Simulation summary

Ba1 Mg3 Te4 (I-42m, No. 121) by DFT-HSE06 => calculated band gap 1.9 eV
Ge1 Sb1 Sc1 Se5 Sn1 (P3m1, No. 156), under biaxial strain of +1% in the (0001) plane by r2SCAN0 (remark: doubtful: it includes the strain energy of another functional's geometry) => energy difference ΔE with respect to the unstrained lattice 6.820 meV atom⁻¹
Au1 Rb1 Sn1 Te3 (P4cc, No. 103) by r2SCAN+rVV10 => shear modulus 9 GPa, Young's modulus 24 GPa
pyrite-type MnSe2 (Pa-3, No. 205) by DFT-HSE06 => calculated band gap 1.5 eV
F7 Mn1 Rb1 Zr1 (Cmcm, No. 63) by r2SCAN+U => current spin polarization along the optimal direction 0.0 %, largest altermagnetic splitting between spin-up and spin-down bands 0.00 eV, average altermagnetic spin splitting 0.000 eV
Cu2 H2 Pd1 (I4/mmm, No. 139), with the lattice vectors of Li2PdH2 by DFT-PBEsol => ρλ along the c-axis 32.04 10⁻¹⁶ Ω m²
perovskite RbVF3 by r2SCAN+rVV10 => volumetric mass density 4.47 g/cm³, E_compound − E_competing phases -28 meV atom⁻¹, E_coh per atom 4.82 eV/atom
C1 Hf1 N2 Ti2 (Imm2, No. 44), V_Hf× center, simulation box of 30 atoms by DFT-PBEsol => average outward movement of the atoms coordinating the defect site 0.048 Å, maximum displacement of a host atom from its unrelaxed position 0.135 Å
ordered Ag2Se0.5Te0.5 (Pc, No. 7), (010) face, t_film = 4.3 Å by SCAN => calculated band gap 1.5 eV
hexagonal close-packed Li, applied [11-20]–[1-100] shear of +5.4% by PBE+D3 => lowest ω_opt(Γ) (< 0 if imaginary) 110.8 cm⁻¹
Ge1 Pt1 (P6_3/mmc, No. 194) by DFT-PBEsol => basal-plane ρλ 7.575 10⁻¹⁶ Ω m², ρλ along the c-axis 10.54 10⁻¹⁶ Ω m²
CaF2-type PtAl2 by PET-OMAD-S (machine-learned potential) (remark: without LO-TO splitting) => ω_max(Γ) 295 cm⁻¹
As1 Pu1 Se1 (P4/nmm, No. 129) by DFT-HSE06 => average volume per atom 23 A^3/atom
RbScF4 (P21/m) by r2SCAN+rVV10 => volumetric mass density 3.33 g/cm³, E_coh per atom 5.35 eV/atom
Ac1 K1 O2 (I4_1/amd, No. 141) by DFT-r2SCAN => electronic dielectric constant 3.50, lowest optic-mode frequency ω_opt,min 34 cm⁻¹, highest optical phonon frequency for q → 0 including the nonanalytic term 462 cm⁻¹, frequency of K vibrating in phase with its periodic images 166 cm⁻¹
Cu5 In1 Ti2 (P4/mmm, No. 123) by DFT-r2SCAN => volumetric mass density 7.99 g/cm³, E_coh per atom 4.02 eV/atom, density of states at the Fermi level 0.43 per eV per atom
As13 Ir3 (R-3, No. 148) by DFT-r2SCAN => enthalpy of formation -0.3 eV/atom
Bi2 O2 S1 (Fmmm, No. 69), V_Bi× center, simulation box of 25 atoms by DFT-HSE06 => calculated maximum bandgap in the neighbourhood of the Fermi energy 1.620 eV, calculated energy of the lowest unoccupied state relative to the highest occupied state 0.000 eV, net magnetic moment of the simulation cell (spin only) 3 μ_B, largest on-site spin moment 0.507 μ_B
AgPbCl3 (R3c) by r2SCAN, of the electrons alone, at long wavelengths => birefringence δ 0.074, refractive index 2.028
rock-salt TaC, 7.5 GPa by DFT-PBEsol => unit-cell edge length a 4.409 Å, volumetric mass density 14.96 g/cm³, average nearest-neighbour interatomic distance 2.204 Å, shortest Ta–X distance (X in the first shell) 2.204 Å, maximum first-shell Ta–neighbour separation r_max 2.204 Å, relative change in volume ΔV/V0 -2.063 %; vs experimental value: TaC (Fm-3m) at ambient pressure: a = 4.45 Å, density 14.7 g/cm³
V5IrSi2 (C2) by DFT-r2SCAN => volumetric mass density 8.13 g/cm³, E_compound − E_competing phases 37 meV atom⁻¹, E_coh per atom 5.59 eV/atom, density of states at the Fermi level 0.60 per eV per atom
Na2 S4 Si1 Sn1 (I-42m, No. 121) by DFT-r2SCAN => volumetric mass density 2.84 g/cm³, E_compound − E_competing phases 93 meV atom⁻¹, E_coh per atom 3.66 eV/atom
Br7 Fe1 Te1 (P1, No. 1) by r2SCAN+rVV10 => calculated band gap 1.7 eV
AlB2-type ScB2, under biaxial strain of -0.8% in the (10-10) plane by DFT-PBEsol => N(E) within ~0.2 eV of EF 0.302 states/eV per atom, average electron speed at the Fermi level 6.107 10⁵ m/s, direction-averaged ωp 5.706 eV, direction-averaged ρλ 9.614 10⁻¹⁶ Ω m², energy difference ΔE with respect to the unstrained lattice 2.021 meV atom⁻¹, avg. in-plane stress (+ = tension) -4.221 GPa
B2NP (P3m1), +0.75% biaxial strain in the (0001) plane by PET-OMat-S (machine-learned potential) => average κL at 300 K 28.46 W/(m K), lattice thermal conductivity κ⊥ (normal to c) at 300 K 22.36 W/(m K), c-axis component of the lattice thermal conductivity tensor at 300 K 40.66 W/(m K), directionally averaged lattice thermal conductivity at 300 K without isotope scattering 29.16 W/(m K)
zinc-blende InSb (F-43m), at 2 GPa by DFT-PBEsol => unit-cell edge length a 6.431 Å, volumetric mass density 5.909 g/cm³, average nearest-neighbour interatomic distance 2.784 Å, shortest Sb–X distance (X in the first shell) 2.784 Å, maximum first-shell Sb–neighbour separation r_max 2.784 Å, relative change in volume ΔV/V0 -4.142 %; vs experimental value: InSb (F-43m) at ambient pressure: a = 6.479 Å (298 K); InSb (cubic, F-43m) at ambient pressure: density 5.775 g/cm³ (300 K)
ordered Zr0.75Hf0.25 (Pm-3m, No. 221) by revPBE => enthalpy of formation 0.0 eV/atom
Au1 Na1 (Fd-3m, No. 227) by DFT-PBE => volumetric mass density 8.87 g/cm³, E_compound − E_competing phases 32 meV atom⁻¹, E_coh per atom 2.36 eV/atom, density of states at the Fermi level 0.30 per eV per atom
Ga1 Pt1 Zr1 (F-43m, No. 216) by DFT-r2SCAN => width of the photon-energy interval showing hyperbolic behaviour 0.00 eV, C* value in CIELAB colour space 11, L* colour parameter 72, CIELAB a* 0.00, b* -11, minimum plasma energy over polarizations 2.62 eV
zinc-blende BP (F-43m) by DFT-HSE06 => calculated band gap 2.1 eV; vs experimental value: band gap 2.2 eV (powder, optical spectroscopy)
CsHfO(AsO4) (Pna21) by HSE06, on the structure from r2SCAN, of the electrons alone, at long wavelengths => n (HSE06) 1.726, birefringence at the HSE06 level 0.039
AlBNP (P3m1), +2.4% biaxial strain in the (0001) plane by PW91 => calculated smallest direct gap 1.222 eV